Calculated properties

crystal	space group	system	method	remark	result	experimental value
rubidium ferrite (RbFeO₂)	Fd-3m	-	r2SCAN+U	-	average volume per atom 19 Å3/atom	RbFeO2 (Pbca): volume = 16.86 Å³/atom (298 K, diffraction)
LiSrP (lithium strontium phosphide)	P6₃/mmc	-	r2SCAN+rVV10	-	theoretical density 3.16 g cm⁻³; ΔE vs. competing phases -71 meV atom⁻¹; atomization energy per atom 3.54 eV/atom	-
tetragonal cesium superoxide(1 0 0)	I4/mmm	6.7 Å thick	PBE+D3	-	density of states within about 0.2 eV of the Fermi energy 2.365 states/eV per atom	-
BaBiCuS3	P21/m	-	r2SCAN meta-GGA	-	formation energy -1.1 eV/atom	-
Na₃SeF	Pm-3m	-	r2SCAN meta-GGA	without LO-TO splitting	maximum zone-center phonon frequency (no LO-TO splitting) 331 1/cm	-
barium iron niobate (Ba₂FeNbO₆)	P4/mmm	-3% (001) biaxial strain	LDA+U	not the ground state; doubtful	strain energy Es 29.87 meV atom⁻¹; average in-plane stress (tensile positive) -12.48 GPa	-
CsFeO₂ (cesium iron oxide)	Ima2	-	r2SCAN+U+rVV10	-	average volume per atom 18 Å3/atom	-
K₄ZnP₂ (potassium zinc phosphide)	R-3m	-	HSE06@PBE	-	calculated band gap 1.7 eV	-
Mg₂BeF₆ (magnesium beryllium fluoride)	P-31m	-	r2SCAN0	-	formation energy -3.6 eV/atom	-
hexagonal La2O3	P-3m1	-	DFT (PBEsol)	-	Hill shear modulus 44.10 GPa; Young's modulus (Voigt–Reuss–Hill average) 118.3 GPa; elastic stiffness c11 216.9 GPa; elastic stiffness c12 131.1 GPa; elastic stiffness c13 86.84 GPa	-
BaAu₂S₂ (barium gold sulfide)	I4/mmm	-	DFT (PBEsol)	without LO-TO splitting	maximum zone-center phonon frequency (no LO-TO splitting) 237 1/cm	-
TlPbF₃ (thallium lead fluoride)	R3c	-	HSE06 hybrid DFT	without LO-TO splitting	maximum zone-center phonon frequency (no LO-TO splitting) 377 1/cm	-
intermetallic Co₂RhPt₂	I4mm	-	r2SCAN meta-GGA	-	theoretical density 15.04 g cm⁻³; atomization energy per atom 5.35 eV/atom; density of states at the Fermi level 0.658 per eV per atom	-
indium antimonide (InSb)	-	under 8 GPa pressure	DFT (PBEsol)	without LO-TO splitting	maximum zone-center phonon frequency (no LO-TO splitting) 208 1/cm	InSb (zincblende, F-43m) at ambient pressure: highest zone-centre phonon = 179.6 cm⁻¹ (300 K, polarized micro-Raman)
fluorite-type SrCl2	Fm-3m	-1.5% uniaxial strain along [111]	r2SCAN meta-GGA	-	strain energy Es 0.649 meV atom⁻¹; σ (uniaxial, tension positive) -0.445 GPa	-
Fe₂MnTeSe₃	P1	-	r2SCAN meta-GGA	-	maximum magnetic moment on an individual atom 4.24 μB; magnetization 0.32 T; energy of the lowest non-ferromagnetic order relative to the ferromagnetic state -355 meV per magnetic atom	-
Bi₂NiHfO₆ (bismuth nickel hafnium oxide)	R3	-	r2SCAN meta-GGA	-	calculated band gap 2.8 eV	-
Cs2BaSrCl6	P21/c	no spin	r2SCAN meta-GGA	-	theoretical density 3.09 g cm⁻³; atomization energy per atom 3.93 eV/atom	-
Rb2NbVO6	P21/m	-	r2SCAN meta-GGA	-	formation energy -2.6 eV/atom	-
alumina (Al₂O₃)	Cmc2₁	-	r2SCAN meta-GGA	-	formation energy -3.2 eV/atom	Al2O3 (ρ): formation enthalpy = -1657 kJ/mol (298.15 K)
zinc selenide (ZnSe)	-	+1% (001) biaxial strain	PBE0@PBE	-	calculated Eg^dir 3.031 eV	unstrained ZnSe (F-43m): band gap = 2.8 eV (bulk)
Cu₂IrCl₆ (copper iridium chloride)	R-3	-	r2SCAN meta-GGA	-	solar absorptance αs (flat surface) 84 %; median-to-maximum ratio of the plasma frequencies along the three principal axes 1	-
TiAl3-type Ga₃Hf	-	-	r2SCAN with the coupling to phonons	-	electronic heat capacity coefficient γel (r2SCAN functional) 2.89 mJ/(mol K²)	-
CdZnTiSe₄ (cadmium zinc titanium selenide)	I-4	-	PET-OMAD-S (machine-learned potential)	without LO-TO splitting	maximum zone-center phonon frequency (no LO-TO splitting) 328 1/cm	-